Calculated properties

When Tl3Mg2SnF9 [P-3m1] is calculated with r²SCAN, the mean atomic volume is 15.4 Å³/atom. We ran LDA on YRuZn [P$\bar{6}$m2, no. 187] and found that its mean atomic volume is 18.0 Å³/atom. We ran GGA-PBEsol on Ti$_2$IrPtNi$_2$Al$_2$ [P$\bar{4}$m2, no. 115] and found that its mean atomic volume is 13.6 Å³/atom. We ran GGA-PBEsol on Lu2CS [P63/mmc] and found that its mean atomic volume is 16.9 Å³/atom. We ran r2SCAN+rVV10 on GdIn$_{11}$Ge$_6$Te$_{35}$Se [P1, no. 1] and found that its mean atomic volume is 37.3 Å³/atom. When Cs2Pd3S4 (C2/m) is measured, the volume is 25.94 Å³/atom (diffraction). When Cs$_2$Pd$_3$S$_4$ [P6$_3$/mmc, no. 194] is calculated with r2SCAN+rVV10, the mean atomic volume is 27.2 Å³/atom. Measurements on CsGaTe2 (C2/c) find a volume of 38.40 Å³/atom (diffraction). We ran LDA on CsGaTe$_2$ [P4$_2$/m, no. 84] and found that its mean atomic volume is 47.1 Å³/atom. When GeSiTe3 [P-1] is calculated with r2SCAN+D4, the mean atomic volume is 35.2 Å³/atom. When Ca4GeI4 [C2/m] is calculated with r2SCAN+rVV10, the mean atomic volume is 34.7 Å³/atom. We ran rev-vdW-DF2 on ZrWS$_4$ [P2/m, no. 10] and found that its mean atomic volume is 19.5 Å³/atom. When CaIrCuSi$_2$ [I$\bar{4}$m2, no. 119] is calculated with r²SCAN, the mean atomic volume is 16.4 Å³/atom. We ran r²SCAN on Be4Te3O [P-43m] and found that its mean atomic volume is 17.7 Å³/atom. When TlMnHfS$_3$ [Cmcm, no. 63] is calculated with r²SCAN, the mean atomic volume is 22.0 Å³/atom. When La$_2$Ga$_2$In$_2$O [I4/mmm, no. 139] is calculated with GGA-PBEsol, the mean atomic volume is 23.6 Å³/atom. We ran MACE-MPA-0 (machine-learned potential) on Zr$_8$Fe$_3$Pt [C222, no. 21] and found that its mean atomic volume is 19.3 Å³/atom. As measured, unstrained VPt2 (Immm) has a volume of 14.39 Å³/atom (diffraction). We ran HSEsol on MoPt2-type VPt$_2$ (-2.25% (010) biaxial strain) and found that its mean atomic volume is 13.6 Å³/atom. When LaAg$_2$Al$_3$ [P6/mmm, no. 191] is calculated with r²SCAN, the mean atomic volume is 19.9 Å³/atom. In experiments on Mn2B (I4/mcm), the volume is 9.29 Å³/atom (diffraction). When orthorhombic Mn2B [Fddd] is calculated with r²SCAN, the mean atomic volume is 9.2 Å³/atom. We ran LDA on TaRu2Cu [I-4m2] and found that its mean atomic volume is 13.6 Å³/atom. We ran GGA-PBEsol on Pd$_2$CuSn$_4$ [R$\bar{3}$m, no. 166] (+0.8% (10$\bar{1}$0) biaxial strain) and found that its mean atomic volume is 20.6 Å³/atom. Experimentally, unstrained WIr (Pmma) has a volume of 14.78 Å³/atom (diffraction). When B19 WIr [Pmma, no. 51] (+1.5% (100) biaxial strain) is calculated with MS1, the mean atomic volume is 14.9 Å³/atom. When CuInSiTe4 [I-4] is calculated with r2SCAN+rVV10, the mean atomic volume is 30.0 Å³/atom. We ran r²SCAN on Y$_6$In$_2$BO [Fm$\bar{3}$m, no. 225] and found that its mean atomic volume is 23.7 Å³/atom. We ran PET-OMat-S (machine-learned potential) on WAu3 [P63/mmc] and found that its mean atomic volume is 17.4 Å³/atom.